{"compound": "BeI2", "space_group": "I41/acd", "experimental value": "volume = 33.01 Å³/atom (diffraction)", "method": "B3LYP", "remark": "it relaxed far from the starting structure", "volume per atom [Å3/atom]": 42}
{"compound": "C6H7BrO3", "space_group": "#19", "system": "Cl dopant on an O site, 4a site at x = 0.18, y = 0.53, z = 0.74, in equilibrium with the competing phases the host would decompose into", "method": "r2SCAN+rVV10 with HSE06 band edges", "defect formation energy ΔHD,q (q = -1, EF = EV) [eV]": 2.87}
{"compound": "barium neptunium tin sulfide Ba2NpSnS6", "space_group": "#14", "method": "r2SCAN+rVV10", "Np atomic magnetic moment μ(Np) [μ_B]": 2.89}
{"compound": "Li2BeSiTe4", "space_group": "#82", "system": "at 6 GPa", "method": "r²SCAN", "volume change [%]": -12.74}
{"compound": "ordered SnTe0.25Se0.5S0.25", "space_group": "#10", "system": "holes in the valence band", "method": "r2SCAN with spin–orbit coupling", "remark": "The undoped crystal's own electrons and holes change the coefficient by 10 μV/K or more up to 10¹⁹ per cm³ at 300 K, up to 10²⁰ at 600 K and up to 10²⁰ at 900 K, and the second set's often at heavier doping and lower temperature too. Those values, of which some even have their sign reversed, hang on the overlap, and on giving electrons and holes the same relaxation time. r2SCAN can close a real gap. HSE06 gives these bands no gap", "thermoelectric power at 900 K and a carrier density of 1e+18 cm⁻³ [uV/K]": 9, "thermoelectric power at 900 K and a carrier density of 1e+19 cm⁻³ [uV/K]": 17, "thermoelectric power at 900 K and a carrier density of 1e+20 cm⁻³ [uV/K]": 97, "thermoelectric power at 900 K and a carrier density of 1e+21 cm⁻³ [uV/K]": 103}
{"compound": "lithium yttrium copper phosphide LiYCu2P2", "space_group": "#164", "system": "(10-10) face, 10.2 Å thick film", "method": "r²SCAN", "calculated energy gap [eV]": 0.0}
{"compound": "Pd12CuAu6", "space_group": "R-3", "method": "r²SCAN", "zz component of the Cu electric-field-gradient tensor in its principal axis system [×10²¹ V/m²]": 0.25, "copper electric field gradient (EFG) asymmetry parameter": 0.00, "magnitude of e²qQ/h at the Cu site [MHz]": 1.32, "highest zero-field quadrupole resonance frequency of the Cu nuclei [MHz]": 0.661}
{"compound": "Pt3CTe", "space_group": "P-3m1", "method": "r2SCAN+rVV10", "density ρ [g/cm^3]": 13.53, "decomposition energy ΔEd (compound minus competing phases) [meV per atom]": 143, "cohesive energy (E_coh) [eV/atom]": 5.72, "DOS at the Fermi level [per eV per atom]": 0.59}
{"compound": "sodium technetium chloride Na3TcCl7", "space_group": "#8", "method": "HSE06", "calculated smallest direct gap [eV]": 3.20}
{"compound": "InGa5As3Sb3", "space_group": "#25", "system": "neutral missing Ga atom (site 3 of 5), 24-site supercell, all Δμ = 0 relative to the elemental phases", "method": "LDA", "remark": "doubtful: it includes the strain energy of another functional's geometry", "E_f [eV]": 2.1}
{"compound": "MoIr3", "space_group": "P63/mmc", "system": "+1.5% biaxial strain in the (0001) plane", "method": "HISS", "frequency of the lowest Γ-point optical mode (negative values denote imaginary frequencies) [cm^-1]": 102.2}
{"compound": "RbMnSbI6", "space_group": "#149", "method": "HSE06", "maximum absolute local magnetic moment on Mn (atomic-sphere integration) [μ_B]": 4.63}
{"compound": "ordered Cd0.75Zn0.25O", "space_group": "#215", "method": "r²SCAN", "formation energy [eV/atom]": -1.3}
{"compound": "C12H16BrNO3", "space_group": "#2", "method": "r2SCAN+rVV10", "electron band mass [m_e]": 5.70}
{"compound": "intermetallic CaNiRhGa2", "space_group": "#119", "method": "r²SCAN", "partial DOS of Ca 3d states at EF per eV and Ca atom": 0.33, "partial DOS of Ni 3d states at EF per eV and Ni atom": 0.29, "partial DOS of Rh 4d states at EF per eV and Rh atom": 0.38, "partial DOS of Ga 4s states at EF per eV and Ga atom": 0.056, "partial DOS of Ga 4p states at EF per eV and Ga atom": 0.37}
{"compound": "cesium silver selenide CsAg3Se2", "space_group": "#12", "method": "r2SCAN+rVV10", "rigidity modulus [GPa]": 14.4, "Young's modulus E [GPa]": 38.2, "Poisson's ratio σ": 0.32, "density ρ [g/cm^3]": 6.65, "incompressibility K [GPa]": 35.8, "universal anisotropic index": 1.2}
{"compound": "cesium hexafluorohafnate (Cs2HfF6)", "space_group": "#164", "system": "Cl dopant on a F site", "method": "r2SCAN with HSE06 band edges", "remark": "further charges may be stable", "(2+/+) level relative to the valence band maximum [eV]": 1.72, "(2+/+) level's depth below the conduction band minimum [eV]": 7.86, "(+/0) level relative to the valence band maximum [eV]": 1.89, "(+/0) level's depth below the conduction band minimum [eV]": 7.69}
{"compound": "(H3O)(HF)F", "space_group": "P21/c", "method": "HSE06", "calculated energy gap [eV]": 9.5}
{"compound": "CsLi4MgH7", "space_group": "P63mc", "method": "r²SCAN", "volume per atom [Å3/atom]": 12}
{"compound": "intermetallic TiTa4", "space_group": "#166", "system": "-1.2% (0001) biaxial strain", "method": "EAM (force field)", "remark": "without LO-TO splitting", "highest-frequency Γ mode without LO–TO splitting [cm^-1]": 236}
{"compound": "RbZnSbCl6", "space_group": "P312", "method": "AM05", "formation energy [eV/atom]": -1.2}
{"compound": "hexagonal TaB2(0001) on low-BaSi2O5(100)", "method": "r2SCAN+rVV10 with HSE06 band edges", "remark": "this method failed a lab check: a barrier's change between two metals on one substrate", "ΦBn [eV]": 5.70, "ΦBp [eV]": 0.978}
{"compound": "lithium cerium oxide Li2CeO3", "space_group": "#65", "method": "r²SCAN", "average Bader volume of Li [Å^3]": 3.4, "average Bader volume of Ce [Å^3]": 15.9, "average Bader volume of O [Å^3]": 17.6}
{"compound": "Fe4NiIr5", "space_group": "C2/m", "method": "r²SCAN", "DOS(EF) (with SOC) [per eV per atom]": 0.75, "atomisation energy per atom including spin-orbit effects [eV/atom]": 5.60}